Calculated properties

α-LiGaO2 (space group R-3m, no. 166) by HSE06 hybrid DFT => calculated energy gap 5.9 eV; vs observed: LiGaO2 (Pna21): band gap = 5.6 eV (powder, optical band gap)
ordered ZnS0.8Se0.2 (space group R3m, no. 160) by HSE03 => calculated energy gap 2.5 eV
Hg3Zn3S4Se2 (space group P3m1) by SCAN => calculated energy gap 0.5 eV
Ca3N2 (space group Pbcn) by r2SCAN meta-GGA => calculated energy gap 1.8 eV; vs observed: Ca3N2 (α, anti-bixbyite, Ia-3): band gap = 1.55 eV
Cd2ZnSe3 (cadmium zinc selenide) (space group P3m1, no. 156), using the Cd2ZnS3 cell parameters by DFT (PBEsol) => calculated energy gap 0.8 eV; vs observed: unstrained Cd2ZnSe3 (alloy, P63mc): band gap = 1.99 eV (295 K, photoluminescence)
Sc2Ga4AlInO12 (space group C2), +2% uniaxial strain along [100], other dimensions held by MVS => calculated energy gap 3.6 eV
Tl2IrF6 (space group P-3m1) by HSE06 hybrid DFT => calculated energy gap 2.0 eV
Co-Cu-Al compound Co4CuAl5 (space group R-3m, no. 166), (0001) biaxial strain, ε = +3% by TPSS => calculated energy gap 0.0 eV
C18H14O2S2 (space group P-1, no. 2) by r²SCAN+D3(BJ) => calculated energy gap 0.9 eV
D022 TaPd3, (001) biaxial strain, ε = -1.5% by HSE06 hybrid DFT => calculated energy gap 0.0 eV
NbMo2N3 (niobium molybdenum nitride) (space group P6322, no. 182) by HSE06 hybrid DFT => calculated energy gap 0.0 eV
Ru2BC (space group P-6m2), 3 + 3 superlattice by DFT (PBEsol) => calculated energy gap 0.0 eV
orpiment (As2S3) (space group P21/c, no. 14) by an optimally tuned hybrid with spin-orbit coupling => calculated energy gap 2.9 eV; vs observed: band gap = 2.5 eV (monoclinic)
C13H15NO3 (space group P-1, no. 2) by HSE06 hybrid DFT => calculated energy gap 4.2 eV
CsK2RuCl8 (cesium potassium ruthenium chloride) (space group P2/m, no. 10) by HSE06 hybrid DFT => calculated energy gap 0.0 eV
BaCd2P2 (barium cadmium phosphide) (space group P-3m1, no. 164) by r²SCAN+rVV10 => calculated energy gap 1.1 eV; vs observed: band gap = 1.46 eV (powder, photoluminescence)
Cu (space group Fm-3m), +2% uniaxial strain along [110], other dimensions held by r²SCAN+D3(BJ) => calculated energy gap 0.0 eV; vs observed: unstrained Cu (Fm-3m): band gap = 0 eV (a metal, no gap)
ordered In0.25Al0.75P0.75As0.25 (space group P3m1, no. 156), using the GaAl3P3As cell parameters by HSE06 hybrid DFT => calculated energy gap 2.1 eV
CsYGeCl6 (space group P312, no. 149) by HSE06 hybrid DFT => calculated energy gap 5.0 eV
Na3TbHfO5 (sodium terbium hafnium oxide) (space group P4/nmm, no. 129) by r2SCAN meta-GGA (remark: 4f levels left out) => calculated energy gap 2.2 eV
Ho-Co-Ni compound HoCoNi (space group Imma, no. 74) by r2SCAN meta-GGA (remark: 4f levels left out) => calculated energy gap 0.0 eV
K2AlF5 (space group Cmcm) by HSE06 hybrid DFT => calculated energy gap 8.4 eV
Y-Zr-Rh compound YZrRh (space group P-62m, no. 189) by r2SCAN meta-GGA => calculated energy gap 0.0 eV
Ca2SnO4 (calcium tin oxide) (space group Pbam, no. 55) by HSE06 hybrid DFT => calculated energy gap 4.5 eV; vs observed: band gap = 5.05 eV